DFT results

Q: What does r2SCAN meta-GGA give for orthorhombic ordered In₀.₂₅Al₀.₂₅Ga₀.₅As [No. 38]?
A: The lowest optical phonon at the zone centre (negative if imaginary) is 50.62 cm⁻¹.

Task: estimate the r2SCAN meta-GGA result for orthorhombic Ag₆YLa₅ [No. 65].
Answer: unscreened plasma energy of free electrons 4.16 eV, least unscreened plasma energy over polarisations 3.94 eV, lowest plasmon 10.95 eV, plasmonic quality −ε1/ε2 at 633 nm 0.34, sunlight absorbed by an opaque piece 41 % and daylight through a 10 nm film 37 %

Task: estimate the r2SCAN meta-GGA result for hexagonal Zn₃Pt₂RhY₃ [No. 189].
Answer: states at the Fermi level per eV per atom of its element (Y 4d) 0.88, states at the Fermi level per eV per atom of its element (Rh 4d) 0.36, states at the Fermi level per eV per atom of its element (Pt 5d) 0.14 and states at the Fermi level per eV per atom of its element (Zn 3d) 0.007

Task: estimate the r2SCAN meta-GGA result for rhombohedral Ga₃Dy [No. 166].
Answer: plasma frequency 3.69 eV, rms Fermi velocity 6.12 ×10⁵ m/s, resistivity times mean free path 24.6 ×10⁻¹⁶ Ω m², lowest plasma frequency 3.36 eV, highest plasma frequency 4.28 eV and resistivity times mean free path along best axis 20.0 ×10⁻¹⁶ Ω m²

Task: estimate the r2SCAN meta-GGA result for orthorhombic ZnCuCa₂ [No. 38].
Answer: wavelength (dip in reflectance) 580 nm and reflectance (dip in reflectance) 65 %

Q: What does PBEsol+DMFT at 600 K with a fixed double counting give for hexagonal Co₉MnZrTm₅Si₂ [No. 186] (remark: 4f levels left out)?
A: The magnetic ions' share of the states at the poorer edge of the gap by DMFT, taken as 0 if there is no gap or a wide band sets it is 0.00 %.

Task: estimate the HSE06+SOC result for 3R-MoSeS.
Answer: undoped Seebeck coefficient (a, 900 K) -82 μV/K and undoped Seebeck coefficient (c, 900 K) -80 μV/K

Task: estimate the HSE06 hybrid DFT result for tetragonal ZrOTe [No. 129].
Answer: theoretical least direct gap 1.51 eV

Q: What does DD-RSH-CAM with spin-orbit coupling give for orthorhombic Ga₆Ba₅O₁₄ [No. 36]?
A: The theoretical excess of the least direct gap over the band gap by DD-RSH-CAM is 0.09 eV.

Q: What does r2SCAN+rVV10 give for monoclinic SnAg₂Te₂ [No. 6]?
A: The energy above hull is 91 meV/atom, the cohesive energy is 3.04 eV/atom, the density is 7.05 g/cm³ and the formation energy with spin-orbit coupling is -0.066 eV/atom.

Q: What does DFT (PBEsol) give for chalcopyrite GaCuSe₂?
A: The lowest optical phonon at the zone centre (negative if imaginary) is 63.23 cm⁻¹, the mean lattice thermal conductivity at 300 K is 9.693 W/(m K), the lattice thermal conductivity across the c axis at 300 K is 9.481 W/(m K) and the mean lattice thermal conductivity at 300 K with a single isotope of each element is 9.806 W/(m K).

Q: What does PET-OMAD-S (machine-learned potential) give for monoclinic Ga₃IrY₂ [No. 8]?
A: The lowest optical phonon at the zone centre (negative if imaginary) is 81.52 cm⁻¹.

Q: What does r2SCAN meta-GGA give for orthorhombic GaCuTi [No. 63]?
A: The plasma frequency is 3.62 eV, the rms Fermi velocity is 4.18 ×10⁵ m/s, the resistivity times mean free path is 16.5 ×10⁻¹⁶ Ω m², the lowest plasma frequency is 2.17 eV, the highest plasma frequency is 4.59 eV and the resistivity times mean free path along best axis is 10.6 ×10⁻¹⁶ Ω m².

Task: estimate the r2SCAN+SOC result for tetragonal Ir₂CrTa [No. 139].
Answer: magnetic anisotropy constant 4.78 MJ/m³ and magnetic anisotropy energy 1.8 meV per magnetic atom

Task: estimate the r2SCAN+rVV10 result for monoclinic SnVAs₂ [No. 12].
Answer: volume 18.8 Å³/atom

Task: estimate the SevenNet-l3i5 (machine-learned potential) result for tetragonal AlAgAu₂ [No. 123] (remark: doubtful: it relaxed to a cell whose proportions differ from the given one's by over 8%; without LO-TO splitting).
Answer: top optical phonon 245 cm-1

Task: estimate the r2SCAN meta-GGA result for tetragonal ordered TiIn₀.₂Al₀.₈ [No. 123].
Answer: bulk modulus 118 GPa

Task: estimate the r2SCAN+rVV10 result for monoclinic ScLiKBr₅ [No. 15].
Answer: energy of formation -1.88 eV/atom

Q: What does r2SCAN meta-GGA give for orthorhombic Cs₃IO₅ [No. 63] (remark: without LO-TO splitting)?
A: The top optical phonon is 740 cm-1.

Task: estimate the r2SCAN meta-GGA result for monoclinic Ti₄ScN₅ [No. 12].
Answer: density 5.19 g/cm³, energy above competing phases 6 meV/atom, cohesive energy 6.66 eV/atom and states at Fermi level 0.35 per eV per atom

Task: estimate the HSE06+SOC result for the In₀.₂₅Ga₀.₇₅Sb/AlAs₀.₂₅Sb₀.₇₅ interface grown on In₀.₁₂₅Al₀.₈₇₅Sb(001).
Answer: electron barrier from the first layer into the second 0.428 eV, hole barrier from the first layer into the second 0.468 eV, theoretical first layer's gap 0.323 eV and theoretical second layer's gap 1.22 eV

Q: What does DFT (PBEsol) give for trigonal ordered CdBeS₀.₅Se₁.₅ [No. 156]?
A: The bulk modulus is 63 GPa.

Q: What does r2SCAN meta-GGA give for tetragonal Rh₅Cr₂Mo [No. 139]?
A: The log moment slope with log volume is 1.47 and the hydrostatic bulk modulus is 234 GPa.

Task: estimate the PBEsol+DMFT result for La3RuZn2 [P4/mmm] (-2.4% biaxial strain in the (001) plane).
Answer: largest lasting moment of a d shell in the paramagnet 0.135 μB, largest instantaneous moment of a d shell 1.502 μB and mass enhancement of the quasiparticles 1.042

Q: What does r2SCAN meta-GGA give for CoPdNi4 [Cmmm] (+2.25% biaxial strain in the (001) plane)?
A: The volume is 11.6 Å³/atom.

Q: What does r2SCAN+rVV10 and r2SCAN give for orthorhombic ordered Rb₀.₅Li₀.₅Cl [No. 63]?
A: The strongest Raman line is 138 cm-1, the strongest Raman line percent of area is 49, the strongest Raman line efficiency is 5.1 ×10⁻⁹ per cm per sr, the total Raman efficiency is 10 ×10⁻⁹ per cm per sr and the mean electronic permittivity is 2.42.

Q: What does CAM-B3LYP give for orthorhombic ordered Hf₀.₂₅Zr₀.₅Ti₀.₂₅O₂ [No. 21]?
A: The theoretical band gap is 7.79 eV.

Q: What does r2SCAN+rVV10 give for monoclinic PbLi₂Cs₂Br₆ [No. 12]?
A: The theoretical band gap is 3.94 eV.

Q: What does r2SCAN meta-GGA give for tetragonal AcOCl [No. 129] (temperature: 300 K)?
A: The median speed (heat carriers along the worst direction) is 1.4 km/s and the median lifetime (heat carriers along the worst direction) is 14 ps.

Experimentally, Sb2Te3 (R-3m) has a shear modulus of 18 GPa (polycrystal, 300 K, resonant ultrasound) and a Young's modulus of 45 GPa (polycrystal, 300 K, resonant ultrasound).
Q: What does r2SCAN+rVV10 give for Sb2Te3 [Pnma]?
A: The shear modulus is 9 GPa and the Young's modulus is 24 GPa.

Task: estimate the r2SCAN meta-GGA result for PdPtAu6 [P4/mmm].
Answer: mean Bader charge (Pd) 0.08 e, mean Bader charge (Pt) -0.11 e and mean Bader charge (Au) 0.01 e

Q: What does HSE06 hybrid DFT give for triclinic CrSO₄F [No. 2]?
A: The sizes of the largest moments within atomic spheres (Cr) is 2.42 μB.